| Crystal | Symmetry | System | Functional | Remark | Result | experiment |
|---|---|---|---|---|---|---|
| NiCoV4O12 | C2 | - | HSE06, on the structure from r2SCAN+U | - | ion-clamped dielectric constant 4.09 | - |
| Ge5Te4S | Imm2 | (0 1 0) slab, top layer Ge, then Te, from the bulk band edges | HSE06 | - | surface ionisation energy 4.4 eV | - |
| InI3 | C2/m | - | HSE06 | - | calculated band gap Eg 2.5 eV | InI3 (P21/c): band gap 2.71 eV (powder, diffuse reflectance) |
| AuRhS2 | R-3m | 300 K | r²SCAN | - | median heat-carrier MFP 84 nm; median group velocity of heat-carrying phonons 2.7 km s⁻¹; median lifetime of heat-carrying phonons 30 ps | - |
| Fr3VBr6 | R-3c | - | r2SCAN+U+rVV10 | - | energy above hull (E_hull) 48 meV per atom; crystallographic density Dx 4.70 g cm⁻³; heat of formation with spin-orbit effects included -1.618 eV atom⁻¹ | - |
| Ag2HgSnTe2S2 | C2 | - | HSE06 | - | calculated lowest direct bandgap 0.75 eV; calculated band gap with SOC 0.63 eV | - |
| KNaAl2Si2 | P4mm | - | PBEsol | - | lowest q = 0 optical phonon frequency ν_opt (minus sign if imaginary) 105.9 cm^-1 | - |
| ZrZn contact on CdSe (000-1) | - | - | r²SCAN | - | interfacial energy -0.24 J/m² | - |
| LuScC3N6 | R3 | - | HSE12s | doubtful | CBM effective mass 1.59 m0 | - |
| Sr2ZrVO6 | P21/c | - | r2SCAN+U shifted to the HSE06 gap | - | calculated E_onset − Eg 0.38 eV; E_onset (direct absorption, α = 10/μm) 2.80 eV; optical absorption coefficient for vertical transitions at a wavelength of 589 nm 0.00 per μm; ideal solar cell efficiency η (thickness L = 0.5 μm, direct absorption) 9.3 % | - |
| CaPdIrO6 | P-31c | - | r²SCAN | - | net magnetization 0.0 Bohr magnetons per atom | - |
| MgCo2O4 | Fd-3m | at 300 K | r2SCAN+U | - | phonon thermal conductivity 69 W/(m K); isotopically pure κph 70 W/(m K); lattice thermal conductivity of a polycrystal with 100 nm grains 25 W/(m K); phononic thermal diffusivity 23 mm²/s; volumetric heat capacity at constant volume 2.95 MJ/(m³ K); anharmonic linewidth/frequency (heat-capacity-weighted, %) 0.38 | - |
| Y4AsP2Sb | Imma | Imma order with 62% unlike pairs | r²SCAN | - | energy per atom referenced to the Cmmm atomic arrangement 19.20 meV per atom | - |
| CoGaNbO6 | P42nm | - | r2SCAN+U | - | site magnetic moment (max.) 0.93 μ_B; volume magnetization μ0M 0.00 T; energy change from FM to the most stable non-FM ordering -6 meV per magnetic atom | - |
| BaAg6Sb2 | P4/mmm | - | r²SCAN | - | dip position in the reflection spectrum 630 nm; reflectivity at the bottom of the spectral dip 43 % | - |
| BaSrCaSnO | Pmmm | superlattice, 3/3 stacking | SG4 | - | atomic volume 27 Å3/atom | - |
| wurtzite-stannite Ag2HgSnSe4 | - | - | r2SCAN+rVV10 | - | formation enthalpy -0.3 eV atom⁻¹ | - |
| HfPtVS6 | P312 | in the HfZrVS6 lattice | PBEsol+DMFT | - | largest lasting magnetic moment of any d shell in the paramagnetic regime 1.153 μ_B; largest instantaneous d-shell magnetic moment 1.953 μ_B; effective mass enhancement 2.107 | - |
| Ca2NF | I41/amd | - | r²SCAN | - | non-SOC r2SCAN band gap 2.22 eV | - |
| Sc3AlSi2 | Immm | - | r2SCAN+rVV10 | - | formation enthalpy -0.8 eV atom⁻¹ | - |
| HfMo5 | Cmmm | - | HSE06 | - | D(E) averaged from about 0.2 eV below to about 0.2 eV above EF 0.380 states/eV per atom; Voigt–Reuss–Hill shear modulus 114.9 GPa; polycrystalline Young's modulus (Hill) 298.2 GPa; Poisson's ratio (Voigt–Reuss–Hill average) 0.297; isotropic aggregate VP 5.943 km s⁻¹; vt (polycrystal) 3.193 km s⁻¹ | - |
| BiZn6Al6Ir5O24 | P-3m1 | (0001) slab | r²SCAN | - | surface formation energy 0.7 J/m² | - |
| CsCl-type IrGa | - | - | LDA | - | atomic volume 14 Å3/atom | volume 13.55 Å³/atom (diffraction) |
| Ag3TaSe4 | P-43m | - | r2SCAN+rVV10 | - | bulk elastic modulus 24 GPa | - |
| a-SiC0.163 (2.431 g/cc) | - | - | r2SCAN+rVV10 | a learned potential made the glass; this method failed its lab check; its conductivities tend to be low | vibrational thermal conductivity at 100 K in the Allen–Feldman model 0.413 W/(m K); vibrational thermal conductivity at 150 K in the Allen–Feldman model 0.558 W/(m K); vibrational thermal conductivity at 200 K in the Allen–Feldman model 0.643 W/(m K); vibrational thermal conductivity at 250 K in the Allen–Feldman model 0.693 W/(m K); vibrational thermal conductivity at 400 K in the Allen–Feldman model 0.761 W/(m K); vibrational thermal conductivity at 500 K in the Allen–Feldman model 0.779 W/(m K) | - |
| MgInAlTe4 | I-4 | self-trapped hole | r2SCAN+rVV10 | no self-trapped carrier was found | polaron stabilization energy 0.00 eV | - |
| Y2UO6 | Immm | - | HSE06 | - | calculated band gap Eg 3.1 eV | - |
| MnTe (10-10) covered by TiN (100) | - | - | r2SCAN+rVV10 | - | minimum interfacial distance 3.11 angstrom; dipole-induced potential shift at the interface -1.59 eV | - |
| BaZrBr6 | C2/m | - | r2SCAN+rVV10 | - | effective mass of electrons in the layer plane 1.9 m0; conduction-band density-of-states effective mass 1.9 m0; effective DOS Nc (T = 300 K) 6.6e+19 cm^-3; gap to the next-higher conduction band 0.14 eV; effective mass (holes) 1.9 m0; in-plane hole effective mass m*h,∥ 4.3 m0 | - |
| Y6Ru5Cu | Cmmm | - | r²SCAN | - | real dielectric function ε1(633 nm) -2.9; absorptive part ε2 of the complex permittivity for 633 nm light 13 | - |
| TaSb2 | C2/m | electrons | r2SCAN+SOC | The undoped crystal's own electrons and holes change the coefficient by 10 μV/K or more up to 10²⁰ per cm³ at 300 K, up to 10²⁰ at 600 K and up to 10²¹ at 900 K, and the second set's often at heavier doping and lower temperature too. Those values hang on the overlap, and on giving electrons and holes the same relaxation time. HSE06 gives these bands no gap | thermopower at 900 K for a doping level of 1e+18 cm⁻³ -26 μV K⁻¹; thermopower at 900 K for a doping level of 1e+19 cm⁻³ -27 μV K⁻¹; thermopower at 900 K for a doping level of 1e+20 cm⁻³ -34 μV K⁻¹; thermopower at 900 K for a doping level of 1e+21 cm⁻³ -55 μV K⁻¹ | - |
| Sr4PtO6 | R-3c | holes | HSE06+SOC | The holes are so heavy that they may hop rather than move in bands, which the calculation assumes | thermopower at 600 K for a doping level of 1e+18 cm⁻³ 787 μV K⁻¹; thermopower at 600 K for a doping level of 1e+19 cm⁻³ 589 μV K⁻¹; thermopower at 600 K for a doping level of 1e+20 cm⁻³ 390 μV K⁻¹; thermopower at 600 K for a doping level of 1e+21 cm⁻³ 188 μV K⁻¹ | - |